At the r2SCAN level, monoclinic Ba6Ca2RuIr3O18 [Cm] shows a F_vib(50 K) of 53 meV per atom, a F_vib(100 K) of 50 meV per atom, a F_vib(200 K) of 36 meV per atom, a F_vib(298 K) of 13 meV per atom, a F_vib(600 K) of -95 meV per atom and a F_vib(1000 K) of -295 meV per atom. At the r2SCAN shifted to the HSE06 gap level, alpha-cristobalite SiO2 [P41212] shows an ordinary refractive index at 589 nm of 1.47 and a refractive index nc at 589 nm of 1.48. Measurements on it find a refractive index of 1.487 (at 589 nm, in the basal plane) and a refractive index of 1.484 (low-temperature cristobalite (tetragonal), at 589 nm, along c). According to r2SCAN+rVV10, a neutral Se monovacancy in 1T-titanium(IV) selenide (Se-rich growth conditions) has a formation energy of the unrelaxed defect of 3.07 eV. According to HSE06+SOC, p-type transport in orthorhombic LiInS2 (lithium indium disulfide) [Pna2_1] has a Seebeck coefficient α for a doping density of 1e+18/cm³ at room temperature of 582 uV/K, a Seebeck coefficient α for a doping density of 1e+19/cm³ at room temperature of 386 uV/K, a Seebeck coefficient α for a doping density of 1e+20/cm³ at room temperature of 204 uV/K and a Seebeck coefficient α for a doping density of 1e+21/cm³ at room temperature of 83 uV/K. According to r2SCAN, with HSE06's ε∞, orthorhombic Y3CoO6 [Cmc2_1] has a highest zone-centre phonon wavenumber with the longitudinal-optical (LO) correction of 711 cm^-1. At the HSEsol level, the (010) surface of AuZn5 [P21/m] (12.0 Å film) (remark: doubtful: it includes the strain energy of another functional's geometry) shows a specific surface energy of 1.14 J m⁻². At the r2SCAN level, orthorhombic MoPt2GeSi2 [Pmc2_1] shows a bulk elastic modulus of 195 GPa. At the r2SCAN level, L21 TiMnCo2 shows an absorptive part of the interband relative permittivity at 0.5 eV of 41, an absorptive part of the interband relative permittivity at 0.75 eV of 18, an absorptive part of the interband relative permittivity at 1 eV of 11, an absorptive part of the interband relative permittivity at 1.25 eV of 13, an absorptive part of the interband relative permittivity at 1.5 eV of 15 and an absorptive part of the interband relative permittivity at 2 eV of 28. According to r2SCAN, a (20-1)-oriented surface of monoclinic Ca2Ag3Au [Cm] (CaAg-terminated, with Ag beneath) has a workfunction of 3.08 eV. According to HSE06, hexagonal FrVCl3 [P6_3/mmc] has a computed band-gap energy of 4.37 eV. At the r2SCAN level, tetragonal RuZn8 [I4/mmm] shows a Ru 4d orbital occupancy per atom of 8.1, an EF-referenced center of mass of the occupied Ru 4d partial DOS of -2.07 eV, a Zn 3d orbital occupancy per atom of 10 and an EF-referenced center of mass of the occupied Zn 3d partial DOS of -7.85 eV. At the r2SCAN level, orthorhombic SrSe2 [Pnma] (remark: doubtful: the k-mesh, or the interpolation on it, may be too coarse) shows a computed lowest direct bandgap of 0.796 eV.